First-principles data

Within PET-OMat-S (machine-learned potential), rorisite (CaFCl) (+1.5% biaxial strain in the (001) plane) is found to have an average lattice thermal conductivity at 300 K of 2.033 W m-1 K-1, a 300 K lattice thermal conductivity (LTC) transverse to the c axis of 2.401 W m-1 K-1, a lattice thermal conductivity in the c direction at 300 K of 1.296 W m-1 K-1 and a direction-averaged lattice contribution to the thermal conductivity at 300 K with every element isotopically pure of 2.043 W m-1 K-1.
NaLi(BF4)2 [P-4n2, #118] was studied in r2SCAN0, where its V/N equals 12.4 Å³ per atom.
NiPd3 [R-3m, #166] was studied in r2SCAN meta-GGA, where its computed bandgap energy equals 0.00 eV.
Pb2PoTe [R-3m, #166] was studied in derived from perturbation theory for the dielectric response (r2SCAN), where its refractive index for light polarised along the slowest principal axis equals 5.33 and its average transverse effective charge of lead equals 6.18 e.
sodium hexafluorophosphate [P63, #173] was studied in r2SCAN meta-GGA, where its electronic contribution to the dielectric constant equals 1.67.
Within r2SCAN meta-GGA, LiSn [I41/amd] is found to have a volumetric mass density of 4.94 g/cm³, a cohesive energy Ec of 2.70 eV per atom and an electronic density of states at the Fermi level N(EF) of 0.277 per eV per atom.
The (100) surface of Pt3Se4Te2 [C2/m] (6.7 Å film) was studied in DFT (PBE), where its nearest-neighbor distance averaged over all atoms equals 2.536 Å, its extent of the slab's atomic coordinates along the surface normal equals 5.378 Å and its minimum nearest-neighbour distance equals 2.490 Å.
As measured, BaZrO3 (Pm-3m) has a formation enthalpy of -1780 kJ/mol (298 K, Barin's thermochemical tables). Within DFT (PBE), cubic BaZrO3 [Pm-3m] is found to have a heat of formation of -3.28 eV per atom.
Within MACE-MPA-0 (machine-learned potential), RhPtAl2 [P4/mmm, #123] is found to have a lowest zone-center optical phonon frequency (negative if imaginary) of 78.51 cm^-1.
Within r2SCAN+D3(BJ), a Te dopant on an I site (next to 2 Cd) in CdMgBr2I2 [Pmm2, #25] (1 in 8) (remark: doubtful: it includes the strain energy of another functional's geometry) is found to have a substitutional energy of 1.79 eV.
Within DFT (PBE), cubic Laves phase GdNi2 is found to have a V/N of 15.6 Å³ per atom.
Bi2S2IBr [Pmc21, #26] was studied in rev-vdW-DF2, where its heat of formation equals -0.52 eV per atom.
When PbTe (Fm-3m) at ambient pressure is measured, the Debye temperature is 136 K (from elastic constants, ultrasonic wave velocity). When PbTe (NaCl type, Fm-3m) at ambient pressure is measured, the longitudinal speed of sound is 2900 m/s and the transverse speed of sound is 1600 m/s. Within PET-OMAD-S (machine-learned potential), rock-salt lead(II) telluride (at 2 GPa) is found to have a longitudinal sound speed in the polycrystalline material of 3.053 km s⁻¹, a transverse sound velocity vt of the polycrystalline aggregate of 1.566 km s⁻¹ and a θD from elastic constants of 164.4 K.
Within SCAN, NaNCO [R3m, #160] (at 7.5 GPa) is found to have a computed Eg^dir of 5.346 eV.
Within r2SCAN+U, RbCeCu2F8 [I422, #97] is found to have a computed smallest direct band-gap energy Eg,dir of 0.15 eV.
Experiment gives Bi2Te3 (R-3m) a surface electron affinity of 5.2 eV. A sheet of Bi2Te3 [R-3m] (2 layers) was studied in rev-vdW-DF2, where its CBM depth below vacuum equals 4.70 eV.